First-principles data

rigid-ion Morse (force field) gives ilmenite-type calcium stannate (shear strain of +0.75% between the [1-100] and [11-20] directions) a strain energy per atom of 0.160 meV/atom and a τ_shear of 0.513 GPa.
rev-vdW-DF2 predicts that orthorhombic SnGeSe2 (Pmn2_1) has a volume per atom of 25.4 Å³ per atom.
r2SCAN meta-GGA gives monoclinic Ga3O3N (Pm) a formation energy relative to the convex hull of 71 meV/atom, an E_coh of 4.72 eV/atom and a density ρ of 5.01 g/cm³.
r2SCAN meta-GGA predicts that cubic NiRhCuIn (F-43m) (remark: metallic, and in good metals electrons carry most of the heat) has a Pugh's ductility index (B/G) of 3.27, a longitudinal elastic wave velocity (vl) of 4.91 km s⁻¹, a S-wave velocity VS of 2.29 km s⁻¹, an average speed of sound of 2.58 km s⁻¹, a Debye temperature of 319 K and a minimum lattice thermal conductivity κ_min of 0.91 W/(m K).
mBJ predicts that tetragonal K2LiAg3V2O8 (P-4) ((001)-plane biaxial strain: +2%) has a computed band gap Eg of 2.23 eV.
HSE06 hybrid DFT predicts that vacancy-ordered double perovskite rubidium hexabromostannate has a computed band gap Eg of 2.61 eV.
PET-OMAD-S (machine-learned potential) gives CdHg3STe3 (Pmm2) a formation enthalpy of -0.21 eV/atom.
Experiment gives LiBO2 (P21/c) a volume of 9.26 Å³/atom (diffraction). r2SCAN meta-GGA predicts that monoclinic lithium metaborate (LiBO2) (P2_1/c) has a volume per atom of 9.2 Å³ per atom.
HSE06 + spin-orbit coupling predicts that holes in tetragonal rubidium tetraperoxoniobate (Rb3Nb(O2)4) (I-42m) (remark: The holes are so heavy that they may hop rather than move in bands, which the calculation assumes) has a max. power factor/τ (T = 300 K) of 8.9 ×10¹⁰ W/(m K² s), a max. power factor/τ (T = 600 K) of 8.5 ×10¹⁰ W/(m K² s) and a max. power factor/τ (T = 900 K) of 7.1 ×10¹⁰ W/(m K² s).
r2SCAN meta-GGA predicts that hexagonal ScCuSn (P6_3mc) has a partial DOS of Sc 3d states at EF per eV and Sc atom of 0.29, a partial DOS of Cu 3d states at EF per eV and Cu atom of 0.038, a partial DOS of Sn 5s states at EF per eV and Sn atom of 0.003 and a partial DOS of Sn 5p states at EF per eV and Sn atom of 0.066.
DFT (PBEsol) gives the (010) surface of monoclinic Ba2Cu2BiS5 (C2/m) (6.0 Å slab) a γ_surf of 0.67 J/m².
r2SCAN meta-GGA gives monoclinic MgNpS3 (P2_1/m) a formation enthalpy of -1.74 eV/atom.
r²SCAN+rVV10 gives triclinic C13H13ClN4O (P-1) a volume per atom of 9.5 Å³ per atom.
r²SCAN+rVV10 gives RbBeP (C2/m) a hole mass along the b-axis of 0.18 m0 and a mh* (∥ c) of 28 m0.
mBEEF gives cubic EuHg (Pm-3m) (Pnma symmetry before optimization) (remark: doubtful: it includes the strain energy of another functional's geometry) a formation enthalpy of -0.64 eV/atom.
DFT (PBEsol) predicts that orthorhombic Cs2NaLiTeSe (I2_12_12_1) has a formation enthalpy of -1.08 eV/atom.